DFT results

Task: estimate the r²SCAN result for Li3ReH8 (I-42m, no. 121).
Answer: mean atomic volume 7.6 Å3/atom

Task: estimate the GGA-PBEsol result for CaN6 (Fddd, no. 70) ((100)-plane biaxial strain: -1.2%).
Answer: mean atomic volume 12.8 Å3/atom

Task: estimate the r²SCAN result for BaAlV2O8 (P-3m1, no. 164).
Answer: mean atomic volume 15.0 Å3/atom

Q: What does DFT-LDA give for CaPtH4 (Immm)?
A: The mean atomic volume is 9.9 Å3/atom.

Task: estimate the r²SCAN result for Ce2PrSmN4 (P2/m, no. 10).
Answer: mean atomic volume 16.5 Å3/atom

Task: estimate the MACE-MPA-0 (machine-learned potential) result for TiW (Cmmm, no. 65).
Answer: mean atomic volume 16.1 Å3/atom

Q: What does HSE give for La7Sc8ThO24 (Pm, no. 6)?
A: The mean atomic volume is 13.3 Å3/atom.

Task: estimate the r²SCAN result for Sc2MnAl3 (P6_3/mmc, no. 194).
Answer: mean atomic volume 17.7 Å3/atom

Q: What does MACE-MPA-0 (machine-learned potential) give for MgFe2O3 (Immm, no. 71)?
A: The mean atomic volume is 10.6 Å3/atom.

Task: estimate the optB88-vdW result for GaCl (Cmcm, no. 63) (+1.6% [001] uniaxial strain).
Answer: mean atomic volume 25.7 Å3/atom

Q: What does r²SCAN+rVV10 give for Li2BaP2 (I4/mmm)?
A: The mean atomic volume is 19.7 Å3/atom.

Task: estimate the r²SCAN result for LiSrBO3 (P2_1/c, no. 14).
Answer: mean atomic volume 11.7 Å3/atom
As measured, it has a volume of 11.64 Å³/atom (diffraction).